{"formula": "In3Si23", "sg": "Pm-3n", "xc": "r²SCAN", "bulk modulus [GPa]": 87}
{"formula": "ScNiB2", "sg": "Pnma", "xc": "r²SCAN", "bulk modulus [GPa]": 183}
{"formula": "CoNi2Pt6", "sg": "Fmmm", "xc": "r²SCAN", "bulk modulus [GPa]": 243}
{"formula": "C16H13N3S", "sg": "P-1", "xc": "r²SCAN+rVV10", "bulk modulus [GPa]": 13}
{"formula": "BaY2O2", "sg": "I4/mmm", "xc": "HISS", "bulk modulus [GPa]": 37}
{"formula": "kutnohorite CaMn(CO3)2", "xc": "r²SCAN+U", "bulk modulus [GPa]": 96}
{"formula": "Nd8CoGa3", "sg": "P6_3mc", "xc": "r²SCAN", "bulk modulus [GPa]": 46}
{"formula": "Na2ZrTe3", "sg": "C2/m", "xc": "r²SCAN+rVV10", "bulk modulus [GPa]": 31}
{"formula": "CsKPdC2", "sg": "P3m1", "xc": "GGA-PBEsol", "bulk modulus [GPa]": 34}
{"formula": "bixbyite In2O3", "sg": "Ia-3", "xc": "revPBE+D3", "bulk modulus [GPa]": 147, "measured": "bulk modulus 178.9 GPa (cubic)"}
{"formula": "Ta6NiGa2", "sg": "P-62m", "xc": "r²SCAN", "bulk modulus [GPa]": 208}
{"formula": "CaCuAg", "sg": "P2_1/c", "xc": "r²SCAN", "bulk modulus [GPa]": 60}
{"formula": "LaPtF7", "sg": "P2_1/c", "xc": "r²SCAN", "bulk modulus [GPa]": 41}
{"formula": "MgZr2Pd2", "sg": "P4/mbm", "xc": "r²SCAN", "bulk modulus [GPa]": 123}
{"formula": "LuInO3", "sg": "P6_3cm", "xc": "r²SCAN", "bulk modulus [GPa]": 166}
{"formula": "La2Fe2CSi2", "sg": "C2/m", "xc": "PET-OMat-S (machine-learned potential)", "bulk modulus [GPa]": 98}
{"formula": "TaPt2Ag", "sg": "I4/mmm", "xc": "PET-OMat-S (machine-learned potential)", "bulk modulus [GPa]": 216}
{"formula": "alpha-hafnium", "xc": "r²SCAN", "bulk modulus [GPa]": 111, "measured": "bulk modulus 112.9 GPa (hcp (alpha), high-pressure XRD)"}
{"formula": "Mg3TiRh4", "sg": "P4/mmm", "xc": "PET-OMAD-S (machine-learned potential)", "bulk modulus [GPa]": 141}
{"formula": "Li4Sr4AsP3", "sg": "Pm", "xc": "GGA-PBEsol", "bulk modulus [GPa]": 45}
{"formula": "NbPt8", "sg": "I4/mmm", "xc": "r²SCAN", "bulk modulus [GPa]": 270}
{"formula": "Th3P4-type La3S4", "xc": "r²SCAN+rVV10", "bulk modulus [GPa]": 84, "measured": "bulk modulus 71.3 GPa (experimental value quoted in Table 1)"}
{"formula": "Ba8CuGa2", "sg": "C2/m", "xc": "r²SCAN", "bulk modulus [GPa]": 13}
{"formula": "Li2ZnSnS4", "sg": "I-4", "xc": "r²SCAN+rVV10", "bulk modulus [GPa]": 45}